Computed values

| formula | space group | case | functional | remark | result | measured |
|---|---|---|---|---|---|---|
| ordered Mg₁.₅Zn₀.₅Pd₃ | P2₁/m, monoclinic | - | r²SCAN | - | energy above the ground-state hull 27 meV/atom; atomisation energy per atom 3.73 eV atom⁻¹; D(EF) 0.30 per eV per atom; bare electronic specific heat coefficient γ 3.55 mJ/(mol K²); mass per unit volume 8.52 g/cm3 | - |
| RhIn₆Ge₂ | P6̄2m, hexagonal | - | r²SCAN | - | energy above the ground-state hull 103 meV/atom; atomisation energy per atom 3.14 eV atom⁻¹; D(EF) 0.32 per eV per atom; bare electronic specific heat coefficient γ 6.84 mJ/(mol K²); mass per unit volume 7.85 g/cm3 | - |
| Mn2Al | Fmmm | - | PBEsol+DMFT | - | Sommerfeld parameter γ 7.860 mJ/(mol K²) | - |
| Cu₂ZnNiTe₄ | I4̄2m, tetragonal | - | r2SCAN+rVV10 | - | energy above the ground-state hull 115 meV/atom; atomisation energy per atom 3.24 eV atom⁻¹; D(EF) 0.65 per eV per atom; bare electronic specific heat coefficient γ 12.16 mJ/(mol K²); mass per unit volume 6.32 g/cm3; ΔEf with SOC -0.131 eV atom⁻¹ | - |
| Pt4In | I4/m | - | r²SCAN | - | energy above the ground-state hull 62 meV/atom; atomisation energy per atom 5.31 eV atom⁻¹; D(EF) 0.87 per eV per atom; bare electronic specific heat coefficient γ 10.25 mJ/(mol K²); mass per unit volume 18.46 g/cm3; ΔEf with SOC -0.266 eV atom⁻¹ | - |
| amorphous SiB₀.₃₂₆C₀.₂₃₉N₀.₆₀₉ (mass density 2.865 g cm⁻³) | - | - | r2SCAN+rVV10 | a learned potential made the glass | phonon entropy Sph (T = 300 K) 1.35 k_B per atom; zero-point energy (ZPE) 103 meV/atom | - |
| TiFeNi₂ | I4/mmm, tetragonal | - | PBEsol+DMFT | - | Sommerfeld parameter γ 55.40 mJ/(mol K²) | - |
| Ba₂YSe₃ | C2/m, monoclinic | - | r2SCAN+rVV10 | - | vibrational entropy at 50 K 34.8 J/(mol K); vibrational entropy at 100 K 100.8 J/(mol K); vibrational entropy at 200 K 192.0 J/(mol K); vibrational entropy at 298 K 249.0 J/(mol K); vibrational entropy at 600 K 352.2 J/(mol K); vibrational entropy at 1000 K 428.4 J/(mol K) | - |
| LiMoCl₆ | R3̄, rhombohedral | - | PBEsol+DMFT | - | Sommerfeld parameter γ 39.336 mJ/(mol K²) | - |
| Ba₂YAg₅S₆ | C2/m, monoclinic | - | r²SCAN | - | constant-volume heat capacity (Cv, 50 K) 146 J/(mol K); constant-volume heat capacity (Cv, 100 K) 245 J/(mol K); constant-volume heat capacity (Cv, 200 K) 314 J/(mol K); constant-volume heat capacity (Cv, 298 K) 332 J/(mol K); constant-volume heat capacity (Cv, 600 K) 344 J/(mol K); constant-volume heat capacity (Cv, 1000 K) 347 J/(mol K) | - |
| PtNiSe₄ | P2/m, monoclinic | - | PBEsol+DMFT | - | Sommerfeld parameter γ 6.876 mJ/(mol K²) | - |
| SbP₅ | Cm, monoclinic | - | r2SCAN+rVV10 | - | constant-volume heat capacity (Cv, 50 K) 33.6 J/(mol K); constant-volume heat capacity (Cv, 100 K) 67.2 J/(mol K); constant-volume heat capacity (Cv, 200 K) 111.6 J/(mol K); constant-volume heat capacity (Cv, 298 K) 129.6 J/(mol K); constant-volume heat capacity (Cv, 600 K) 144.0 J/(mol K); constant-volume heat capacity (Cv, 1000 K) 147.6 J/(mol K) | - |
| Ca₃BiTe | Cmce, orthorhombic | - | r2SCAN+rVV10 | - | vibrational entropy at 50 K 32.0 J/(mol K); vibrational entropy at 100 K 85.0 J/(mol K); vibrational entropy at 200 K 159.5 J/(mol K); vibrational entropy at 298 K 206.5 J/(mol K); vibrational entropy at 600 K 292.5 J/(mol K); vibrational entropy at 1000 K 355.5 J/(mol K) | - |
| ZrCrB₂ | Amm2, orthorhombic | - | r²SCAN | - | energy above the ground-state hull 276 meV/atom; atomisation energy per atom 5.91 eV atom⁻¹; D(EF) 0.09 per eV per atom; bare electronic specific heat coefficient γ 0.80 mJ/(mol K²); mass per unit volume 6.31 g/cm3 | - |
| Mg₅Au₄Al₄ | I4/m, tetragonal | - | r²SCAN | - | energy above the ground-state hull 61 meV/atom; atomisation energy per atom 3.24 eV atom⁻¹; D(EF) 0.30 per eV per atom; bare electronic specific heat coefficient γ 9.2 mJ/(mol K²); mass per unit volume 7.08 g/cm3; ΔEf with SOC -0.450 eV atom⁻¹ | - |
| Sc₄Mg₅Zr | P4/mmm, tetragonal | - | r²SCAN | - | energy above the ground-state hull 33 meV/atom; atomisation energy per atom 3.05 eV atom⁻¹; D(EF) 0.93 per eV per atom; bare electronic specific heat coefficient γ 21.9 mJ/(mol K²); mass per unit volume 2.84 g/cm3 | - |
| rutile-type ferrous fluoride (FeF2) | - | - | r2SCAN+U | - | constant-volume heat capacity (Cv, 50 K) 11.4 J/(mol K); constant-volume heat capacity (Cv, 100 K) 31.8 J/(mol K); constant-volume heat capacity (Cv, 200 K) 55.5 J/(mol K); constant-volume heat capacity (Cv, 298 K) 64.5 J/(mol K); constant-volume heat capacity (Cv, 600 K) 72.0 J/(mol K); constant-volume heat capacity (Cv, 1000 K) 73.8 J/(mol K) | heat capacity = 68.1 J/(mol K) (298.15 K, evaluated compilation) |
| CaCo₂SbN | Cmcm, orthorhombic | - | r²SCAN | - | energy above the ground-state hull 36 meV/atom; atomisation energy per atom 4.20 eV atom⁻¹; D(EF) 0.23 per eV per atom; bare electronic specific heat coefficient γ 2.75 mJ/(mol K²); mass per unit volume 6.26 g/cm3; ΔEf with SOC -0.427 eV atom⁻¹ | - |
| Ti₂RhSi₂ | P4/mbm, tetragonal | - | r²SCAN | - | energy above the ground-state hull 1 meV/atom; atomisation energy per atom 5.76 eV atom⁻¹; D(EF) 0.52 per eV per atom; bare electronic specific heat coefficient γ 6.10 mJ/(mol K²); mass per unit volume 5.83 g/cm3 | - |
| BaCo₂(AsO₄)₂ (BCAO) | R3̄, rhombohedral | - | r2SCAN+U | - | constant-volume heat capacity (Cv, 50 K) 47 J/(mol K); constant-volume heat capacity (Cv, 100 K) 113 J/(mol K); constant-volume heat capacity (Cv, 200 K) 198 J/(mol K); constant-volume heat capacity (Cv, 298 K) 244 J/(mol K); constant-volume heat capacity (Cv, 600 K) 298 J/(mol K); constant-volume heat capacity (Cv, 1000 K) 313 J/(mol K) | - |
| Ge₃NbO₈ | Cmmm, orthorhombic | - | PBEsol+DMFT | - | Sommerfeld parameter γ 6.42 mJ/(mol K²) | - |
| delta′-NbN | P63/mmc | - | GGA-PBEsol | - | lowest ω_opt(Γ) (< 0 if imaginary) 175.9 cm-1; linear CTE α_avg (300 K) 4.724 ppm/°C; CTE perpendicular to c at room temperature 6.186 ppm/°C; linear thermal expansion coefficient parallel to the c axis at room temperature 1.800 ppm/°C; Grüneisen γ(300 K) 1.652; Cp at room temperature 37.18 J/(mol K) | NbN (cubic, Fm-3m): linear thermal expansion coefficient = 10.1 10⁻⁶/K (293 to 1273 K); NbN (fcc, Fm-3m): linear thermal expansion coefficient = 10.1 10⁻⁶/K; NbN (phase not stated): heat capacity = 38.99 J/(mol K) (298.15 K) |
| HgTl₂O | R3m, rhombohedral | element: Hg | a learned potential, harmonic, on a structure that the potential relaxed and DFT didn't | - | ω_upper/ω_lower of the lowest phonon gap (MLIP, 1 if none) 1.11; vibrational zero-point energy calculated with a machine learning force field 17.2 meV/atom; MLIP vibrational entropy S_vib at 298 K 213.6 J/(mol K); centroid of the Hg partial VDOS from a machine-learned force field (MLFF) 32 cm-1; one-dimensional root-mean-square displacement of mercury at 298 K (MLIP) 0.228 angstrom | - |
| Ba4Pt2Br | R-3m | - | r2SCAN+rVV10 | - | energy above the ground-state hull 0.0 meV/atom; atomisation energy per atom 4.36 eV atom⁻¹; D(EF) 0.44 per eV per atom; bare electronic specific heat coefficient γ 7.35 mJ/(mol K²); mass per unit volume 6.20 g/cm3; ΔEf with SOC -1.081 eV atom⁻¹ | - |